Formula	Space group	Case	expt.	Functional	Remark	Result
Li₄Ag₅CuCd₄In₈Ga₂S₂₄	P4̄, no. 81	-	-	r2SCAN	-	volume 23 Å³ per atom
NaGdPd₂F₈ (sodium gadolinium palladium fluoride)	I422, no. 97	-	-	r2SCAN	-	site moments (Gd) 6.88 μB
SrAu₉Zn₃ intermetallic	C2/m, no. 12	-	-	r2SCAN	-	interband ε2 (3 eV) 6.0; interband ε2 (5 eV) 4.9
PrAuAl intermetallic	Pnma, no. 62	-	-	r2SCAN	-	absorption of a small sphere in water (400 to 700 nm) 21 μm²/μm³; absorption of a small sphere in water (700 to 1350 nm) 5.6 μm²/μm³
Ag2BiGaS4	I-42m	-	-	PBEsol	-	volume 24 Å³ per atom
Ca₂SiF₈	C2/m, no. 12	-	-	r2SCAN	-	vibrational free energy (50 K) 62 meV/atom; vibrational free energy (100 K) 61 meV/atom; vibrational free energy (200 K) 51 meV/atom; vibrational free energy (298 K) 34 meV/atom; vibrational free energy (600 K) -56 meV/atom; vibrational free energy (1000 K) -231 meV/atom
MgFeCrO₄ (magnesium iron chromium oxide)	Imma, no. 74	(110) face, top layer half a plane of Mg, then 2 O, from the bulk band edges	-	HSE06	-	surface ionization energy 6.0 eV
LaIr5	P6/mmm	-	-	r2SCAN	-	field gradient Vzz (La) 11.5 ×10²¹ V/m²; field gradient's asymmetry (La) 0.00; quadrupole coupling size (La) 57.3 MHz; highest NQR line (La) 12.3 MHz
SnV₂O₆ (tin vanadium oxide)	C2/m, no. 12	-	-	r2SCAN	-	Curie Weiss temperature 574 K
Sr2ScRhO5	Cmc21	-	-	r2SCAN	-	elastic constant (C11) 233 GPa; elastic constant (C12) 71.4 GPa; elastic constant (C13) 62.9 GPa; elastic constant (C22) 259 GPa; elastic constant (C23) 79.3 GPa; elastic constant (C33) 88.6 GPa
Ru2BC	P-6m2	3 + 3 superlattice	-	MACE-MPA-0 (machine-learned potential)	-	formation energy 0.1 eV per atom
ScAgS₂ (scandium silver sulfide)	P4̄2₁m, no. 113	-	-	SCAN	doubtful: it includes the strain energy of another functional's geometry	formation energy -1.4 eV per atom
Rb₄As₂Se₅	Cm, no. 8	-	-	HSE06	-	calculated band gap 2.5 eV
SiO₂	P6₃22, no. 182	uniaxially strained by -2.4% along [0001]	unstrained SiO2 (P42/mnm): optical gap = 8.75 eV (single crystal, 290 K, optical absorption threshold)	TASK	-	calculated smallest direct gap 8.571 eV
BiTeSe	C2/m	at 300 K	-	r2SCAN+rVV10	-	frequency below which heat is carried in 100 nm grains (50%) 31 cm-1; frequency below which heat is carried in 100 nm grains (90%) 78 cm-1
Pb₆PoS₅	C2/m, no. 12	-	-	r2SCAN+rVV10	-	formation energy -0.6 eV per atom